Crystal; Space group; Case; Theory; Remark; Result; experiment
Rb2CdPbTe4; I-42m; -; DFT (PBEsol); without LO-TO splitting; highest zone-center phonon frequency 157 cm-1; -
PON; P1; -; DFT (r2SCAN); -; "shear modulus 58.5 GPa; Young's modulus 131 GPa; Poisson ratio 0.12; density 2.71 g/cm³; hydrostatic bulk modulus 52.9 GPa; universal anisotropy index 0.79"; PON (alloy, I-42d): bulk modulus 71 GPa (X-ray diffraction in a diamond anvil cell to 48 GPa)
ZrV2Ga4; I4/mmm; -; vdW-DF-cx; doubtful: it includes the strain energy of another functional's geometry; formation energy -0.42 eV/atom; -
MgHfPtZn; F-43m; at 15 GPa; DFT (PBEsol); -; lowest optical phonon at the zone centre (negative if imaginary) 124.2 cm⁻¹; -
TaRu3; I4/mmm; -; SCAN+rVV10; -; "density of states within about 0.2 eV of the Fermi level 0.949 states/eV per atom; mean Fermi velocity 4.786 10⁵ m/s"; -
CsCuSe; Cmcm; +2.4% uniaxial strain along [100]; r2SCAN+D4; -; static dielectric constant 7.0; -
P4/mmm SrNb4O6(001) on P4/mbm Nb3B2(100); -; -; r2SCAN+rVV10; -; "work of separation 2.63 J/m²; shortest distance across 2.02 Å; contact potential -0.61 eV"; -
InAl2P2As; I-4m2; under biaxial strain of -4.5% in the (110) plane; evGW@r2SCAN; -; calculated band gap 1.80 eV; -
amorphous hafnium-silicon-nitrogen-oxygen (18.2 at.% Hf, 18.2 at.% Si, 18.2 at.% N and 45.5 at.% O); -; germanium substitutional on silicon; hybrid DFT (HSE06); "this method failed its lab check in oxides; a learned potential made the glass; the carrier often lies away from the defect"; standard deviation over sites of the transition level above valence band (+1/0) 0.21 eV; -
Ti3VC3; Cmcm; -; MACE-MPA-0 (machine-learned potential); -; bulk modulus 228 GPa; -
Rh2NiZn3 (10-10) surface; P-3m1; 7.2 Å thick; r2SCAN+rVV10; -; surface energy 2.38 J/m2; -
MoPt3Si4; Pnma; -; DFT (r2SCAN); -; "field gradient Vzz (Mo) -3.62 ×10²¹ V/m²; field gradient's asymmetry (Mo) 0.83; quadrupole coupling size (Mo) 1.93 MHz; highest NQR line (Mo) 0.524 MHz"; -
Mg4Zn2As2Te3; R-3m; -; r2SCAN+rVV10; -; calculated band gap 0.97 eV; -
La5Pd2Al3; Cmcm; -; DFT (r2SCAN); -; "field gradient Vzz (Pd) 19.6 ×10²¹ V/m²; field gradient's asymmetry (Pd) 0.09; quadrupole coupling size (Pd) 314 MHz; highest NQR line (Pd) 93.9 MHz"; -
RbCrMoF6; C2/c; -; r2SCAN+U; -; "field gradient Vzz (Rb) -4.97 ×10²¹ V/m²; field gradient's asymmetry (Rb) 0.07; quadrupole coupling size (Rb) 16.0 MHz; highest NQR line (Rb) 8.03 MHz; field gradient Vzz (Cr) -7.30 ×10²¹ V/m²; field gradient's asymmetry (Cr) 0.24"; -
GaAs; -; pair made of a sulfur substitutional on arsenic and a silicon substitutional on arsenic; DFT (r2SCAN); -; lowest energy found relative to the nearest pair (charge 0, 5.67 Å apart) 0.09 eV; -
Zr2MnFeRu4; I4/mmm; -; DFT (PBEsol); -; net magnetic moment 0.90 μB/atom; -
C10H4I2N4S4; P21/c; -; HISS; -; "calculated smallest direct gap 1.644 eV; hole mass (harmonic mean over directions) 0.805 m_e"; -
IrV3O9; C2/c; vanadium on the iridium site; hybrid DFT (HSE06); further charges may be stable; "transition level above valence band (+1/0) 0.44 eV; transition level below conduction band (+1/0) 1.23 eV"; -
Ga2GeO5; Cmcm; silicon substitutional on gallium, in the growth limit that most favours this defect; r2SCAN with HSE06 band edges; -; "formation energy with Fermi level at valence band top (charge +1) -2.31 eV; formation energy with Fermi level at valence band top (charge 0) 2.22 eV"; -
MnSe2O5; Pbcn; -; r2SCAN+U; -; "elastic constant (C11) 94.1 GPa; elastic constant (C12) 38.9 GPa; elastic constant (C13) 49.4 GPa; elastic constant (C22) 107 GPa; elastic constant (C23) 40.9 GPa; elastic constant (C33) 72.5 GPa"; -
Ba3Dy2P4S16; Pbcn; -; r2SCAN+rVV10; 4f levels left out; calculated least direct gap 2.69 eV; -
hexagonal TaB2 (10-11)/zircon TbVO4 (110) Schottky contact; -; -; r2SCAN+rVV10 with HSE06 band edges; "this method failed a lab check: a barrier's change between two metals on one substrate; 4f levels left out"; "electron barrier 0.42 eV; hole barrier 4.03 eV"; -
RbGeSbI6; P312; -; DFT (r2SCAN); -; volume 47.1 Å³/atom; -